r²SCAN+D4 gives monoclinic copper germanium sulfide an isotropic shear modulus of 37.2 GPa, an isotropic Young's modulus of 97.5 GPa, an isotropic Poisson's ratio of 0.310, an elastic constant C11 of 149 GPa, an elastic constant C12 of 59.6 GPa and an elastic constant C13 of 50.5 GPa.

AM05 gives orthorhombic nickel orthovanadate (Cmce) an isotropic shear modulus of 65.5 GPa, an isotropic Young's modulus of 171 GPa, an isotropic Poisson's ratio of 0.303, an elastic constant C11 of 225 GPa, an elastic constant C12 of 100 GPa and an elastic constant C13 of 98.8 GPa.

As measured, NaCl (Fm-3m) has a shear modulus of 14.5 GPa (rocksalt), a Young's modulus of 38 GPa (polycrystal, 298 K), a Poisson's ratio of 0.26 (single crystal, 300 K, isotropic average of handbook single-crystal elastic constants), a C11 of 48.7 GPa (single crystal, 300 K) and a C12 of 12.4 GPa (single crystal, 298 K, adiabatic). revPBE+D3 predicts that rock-salt NaCl (Fm-3m) has an isotropic shear modulus of 16.6 GPa, an isotropic Young's modulus of 41.2 GPa, an isotropic Poisson's ratio of 0.241, an elastic constant C11 of 62.4 GPa, an elastic constant C12 of 8.6 GPa and an elastic constant C13 of 8.6 GPa.

When SrCl2 (Fm-3m) is measured, the shear modulus is 16.1 GPa (fluorite), the Poisson's ratio is 0.328 (fluorite, 300 K, Hill average from single-crystal constants, resonance), the C11 is 70.2 GPa and the C12 is 16 GPa (fluorite, single crystal, 300 K, ultrasonic). hybrid DFT (HSE06) predicts that fluorite-type SrCl2 (Fm-3m) has an isotropic shear modulus of 14.3 GPa, an isotropic Young's modulus of 37.8 GPa, an isotropic Poisson's ratio of 0.323, an elastic constant C11 of 70.6 GPa, an elastic constant C12 of 18.1 GPa and an elastic constant C13 of 18.1 GPa.

r²SCAN+D3 predicts that rhombohedral manganese bismuth telluride (R-3m) (remark: D3 may have made this false) has an isotropic shear modulus of 18.6 GPa, an isotropic Young's modulus of 46.8 GPa, an isotropic Poisson's ratio of 0.254, an elastic constant C11 of 70.7 GPa, an elastic constant C12 of 23.0 GPa and an elastic constant C13 of 18.9 GPa.

In the lab, LiSrAlF6 (P-31c) shows a Young's modulus of 109 GPa (trigonal, 300 K). HSEsol gives trigonal LiSAF (P-31c) an isotropic shear modulus of 32.9 GPa, an isotropic Young's modulus of 84.7 GPa, an isotropic Poisson's ratio of 0.287, an elastic constant C11 of 106 GPa, an elastic constant C12 of 40.0 GPa and an elastic constant C13 of 49.1 GPa.

OFR2 gives chalcopyrite ZnGeAs2 (I-42d) an isotropic shear modulus of 42.3 GPa, an isotropic Young's modulus of 105 GPa, an isotropic Poisson's ratio of 0.241, an elastic constant C11 of 107 GPa, an elastic constant C12 of 49.6 GPa and an elastic constant C13 of 47.9 GPa.

In the lab, Fe2SiO4 (Pnma) shows a shear modulus of 53.5 GPa (olivine, 298 K), a Young's modulus of 141 GPa (296 K, from the bulk modulus and Poisson's ratio measured by Chung) and a Poisson's ratio of 0.332 (295 K, Voigt-Reuss-Hill average of measured elastic constants). r²SCAN+D4 gives iron orthosilicate olivine an isotropic shear modulus of 49.5 GPa, an isotropic Young's modulus of 133 GPa, an isotropic Poisson's ratio of 0.346, an elastic constant C11 of 167 GPa, an elastic constant C12 of 97.8 GPa and an elastic constant C13 of 111 GPa.